First-principles data

Q: What does r²SCAN+rVV10 give for C15H18O4S (space group P-1, no. 2)?
A: The mean Bader charge on carbon atoms is 0.17 e, the mean Bader charge on hydrogen atoms is 0.06 e, the mean Bader charge on oxygen atoms is -1.22 e and the mean Bader charge on sulfur atoms is 1.39 e.

Q: What does r2SCAN meta-GGA give for Fe3Zn5 (space group Cmmm, no. 65)?
A: The modulus of elasticity in shear is 55 GPa and the modulus of elasticity in tension is 144 GPa.

Task: estimate the HSE06+D3(BJ) result for TiMo2Se6 (space group P3m1, no. 156) ((0001) in-plane biaxial strain of -0.5%).
Answer: mean atomic volume 19.1 Å^3/atom

Task: estimate the r²SCAN+rVV10 result for the CuS2(100) (Pa-3)/Pb2ZrTiO6(110) (I4mm) [perovskite (100)] interface (remark: this method failed a lab check: work of separation).
Answer: separation work 0.70 J m⁻²

Q: What does r²SCAN+rVV10 give for C20H18Fe3N4O18 (space group P-1, no. 2)?
A: The H–O nearest-neighbor distance is 0.98 angstrom, the N–H nearest-neighbor distance is 1.02 angstrom, the H–C nearest-neighbor distance is 1.08 angstrom, the C–O nearest-neighbor distance is 1.25 angstrom, the N–C nearest-neighbor distance is 1.33 angstrom and the shortest C–C bond length is 1.38 angstrom.

Q: What does r²SCAN+rVV10 give for amorphous B–C–N–H (74 at.% B, 7 at.% C, 7 at.% N and 12 at.% H, ρ = 2.340 g/cm³) (remark: a learned potential made the glass)?
A: The modulus of elasticity in tension is 320.460 GPa, the average number of nearest neighbors per atom is 5.338, the mean bond length ⟨d⟩ is 1.742 angstrom, the formation energy E_f is 0.063 eV atom⁻¹ and the hydrostatic pressure P is 1.787 GPa.

Task: estimate the r²SCAN+rVV10 result for CuHg2AlSe4 (space group I-42m, no. 121).
Answer: modulus of elasticity in shear 18 GPa and modulus of elasticity in tension 50 GPa

Task: estimate the r2SCAN meta-GGA result for TiPtCuIn (space group F-43m, no. 216).
Answer: number of electrons in occupied 5s states per In atom 1.2, centroid of the occupied In 5s PDOS (EF = 0) -6.88 eV, number of electrons in occupied 5p states per In atom 2.7 and centroid of the occupied In 5p PDOS (EF = 0) -3.61 eV

Task: estimate the r²SCAN+rVV10 with HSE06 band edges result for antisite selenium on the molybdenum sublattice in WMoSe4 (space group Cmm2, no. 35) (at the allowed chemical potentials that minimize its formation energy) (remark: further charges may be stable).
Answer: formation energy at the VBM for charge state 0 2.64 eV, formation energy at the VBM for charge state -1 3.36 eV, formation energy at the VBM for charge state -2 4.62 eV and formation energy at the VBM for charge state -3 6.58 eV

Experimentally, Rb2AgVS4 (Fddd) has a volume of 28.16 Å³/atom (diffraction).
Task: estimate the PBE+U result for Rb2AgVS4 (space group Fddd, no. 70).
Answer: mean atomic volume 29.9 Å^3/atom

Q: What does r2SCAN meta-GGA give for VPdGa2 (space group P4/mmm, no. 123)?
A: The mean density of states in a window of roughly ±0.2 eV centred on EF is 0.530 states/eV per atom, the mean Fermi speed is 3.896 10⁵ m/s, the Drude plasma energy ħω_p averaged over directions is 4.363 eV, the Drude ħω_p (ab-plane component) is 3.893 eV, the bare c-axis plasma frequency ωp,c is 5.175 eV and the direction-averaged ρλ is 12.01 10⁻¹⁶ Ω m².

Task: estimate the r2SCAN meta-GGA result for YCo3Sn2 (space group P6/mmm).
Answer: modulus of elasticity in shear 69.8 GPa, modulus of elasticity in tension 174 GPa, Poisson ratio 0.24, mass per unit volume 7.94 g cm⁻³, K 112 GPa and elastic anisotropy (universal index) 0.12

Task: estimate the HSE06 hybrid DFT result for Mg2NiO3 (space group Immm).
Answer: calculated bandgap energy 5.28 eV

Q: What does r²SCANh give for pyrochlore lutetium stannate (remark: without LO-TO splitting)?
A: The maximum zone-center phonon frequency (no LO-TO splitting) is 781 cm⁻¹.

Task: estimate the r²SCAN+rVV10 result for Rb3GaSb2 (space group Ibam, no. 72).
Answer: energy above the ground-state hull 24 meV per atom, cohesive energy of the solid 2.37 eV atom⁻¹, mass per unit volume 3.90 g cm⁻³ and formation energy with SOC -0.519 eV atom⁻¹

Q: What does SevenNet-l3i5 (machine-learned potential) give for Ti2RhPtGa2 (space group P-6m2, no. 187) ((0001) in-plane biaxial strain of +0.8%)?
A: The lowest ω_opt(Γ) (< 0 if imaginary) is 33.48 cm⁻¹.

Task: estimate the GGA-PBEsol result for a sheet of WTiSeS3.
Answer: calculated bandgap energy 0.00 eV

Task: estimate the r²SCAN+rVV10 shifted to the HSE06 gap result for Sr3TaAs3O (space group Pnma, no. 62).
Answer: calculated excess of the optical onset over the energy gap 0.16 eV, direct-transition absorption onset at α = 10 × 10⁴ cm⁻¹ 2.28 eV, absorption coefficient at 589 nm from direct transitions 2.1 per μm and photovoltaic efficiency limit of a 0.5 μm film from direct optical transitions 20.9 %

Task: estimate the r²SCAN + spin-orbit coupling result for ScTiCo4 (space group F-43m, no. 216).
Answer: local orbital moment on Sc for spin quantisation along the a axis -0.012 Bohr magnetons, local orbital moment on Ti for spin quantisation along the a axis -0.027 Bohr magnetons and local orbital moment on Co for spin quantisation along the a axis 0.069 Bohr magnetons

Q: What does r²SCAN+rVV10 give for KGaGeS4 (space group P2_1, no. 4)?
A: The mean K Bader volume is 22.5 Å^3, the mean Ga Bader volume is 12.3 Å^3, the mean Ge Bader volume is 12.7 Å^3 and the mean S Bader volume is 33.2 Å^3.

Q: What does r²SCAN+rVV10 shifted to the HSE06 gap give for Cs2Bi2SnS6 (space group C2/m, no. 12)?
A: The refractive index n (λ → ∞) is 2.59, the optical dielectric constant is 6.69, the RI at 589 nm is 2.85, the long-wavelength birefringence is 0.235, the birefringence at 589 nm is 0.364 and the direct-transition absorption onset at α = 1 × 10⁴ cm⁻¹ is 2.33 eV.

Task: estimate the r²SCAN+U result for Mn2O3F (space group Amm2, no. 38) (for T = 600 K).
Answer: cubic force at classical thermal amplitudes (% of harmonic) 21, percent of heat-carrying phonon scattering due to four-phonon processes 14 and Wigner coherence term as a percentage of total κL 4

Task: estimate the HSE06 hybrid DFT result for RbNa2Au3BiSb (space group R3m, no. 160).
Answer: calculated bandgap energy 0.70 eV

When RuGa2 (Fddd) is measured, the formation enthalpy is -123 kJ/mol, or -0.425 eV per atom (by direct synthesis calorimetry).
Q: What does r2SCAN meta-GGA give for RuGa2 (space group P4/mmm, no. 123)?
A: The ΔHf is -0.34 eV atom⁻¹.

Q: What does r²SCAN+U+rVV10 give for Cu7Mn11O24 (space group P1, no. 1)?
A: The mass per unit volume is 5.48 g cm⁻³, the energy relative to the most stable decomposition products is 25 meV per atom and the density of states at the Fermi level is 0.06 per eV per atom.

Q: What does HSE06 hybrid DFT give for PaPuVO6 (space group P-31c)?
A: The calculated bandgap energy is 1.41 eV.

Task: estimate the r2SCAN meta-GGA result for LiBaAlF6 (space group P2_1/c, no. 14).
Answer: number of electrons in occupied 5p states per Ba atom 5.9, occupied Ba 5p band center relative to the valence band maximum -8.34 eV, number of electrons in occupied 3p states per Al atom 0.5, occupied Al 3p band center relative to the valence band maximum -2.73 eV, number of electrons in occupied 2p states per F atom 5.8 and occupied F 2p band center relative to the valence band maximum -1.39 eV

Task: estimate the r²SCAN+U+rVV10 result for ZnCo(TeO3)Br2 (space group Pccn, no. 56).
Answer: ΔHf -1.17 eV atom⁻¹

Q: What does DFT-LDA give for Ba6Mn2N6O (space group R-3, no. 148)?
A: The mean density of states in a window of roughly ±0.4 eV centred on EF is 0.535 states/eV per atom, the electron spin polarization in an energy window around EF is 23.47 % and the maximum site-projected spin moment is 0.401 Bohr magnetons.

Task: estimate the r2SCAN meta-GGA result for V2Mn4Al3C3 (space group C2/c).
Answer: ΔHf -0.30 eV atom⁻¹

Task: estimate the r²SCAN + spin-orbit coupling result for electron carriers in NbIrSi (space group Pnma, no. 62) (remark: The undoped crystal's own electrons and holes change the coefficient by 10 μV/K or more up to 10²¹ per cm³ at 300 K, up to 10²¹ at 600 K and up to 10²¹ at 900 K, and the second set's often at heavier doping and lower temperature too. Those values, of which some even have their sign reversed, hang on the overlap, and on giving electrons and holes the same relaxation time. HSE06 gives these bands no gap).
Answer: thermopower S with 1e+18 carriers/cm³ at 900 K -4 uV/K, thermopower S with 1e+19 carriers/cm³ at 900 K -4 uV/K, thermopower S with 1e+20 carriers/cm³ at 900 K -5 uV/K and thermopower S with 1e+21 carriers/cm³ at 900 K -12 uV/K

Task: estimate the r²SCAN+U+rVV10 result for CoCrF7 (space group C2/m, no. 12).
Answer: net magnetization 0.00 μB per atom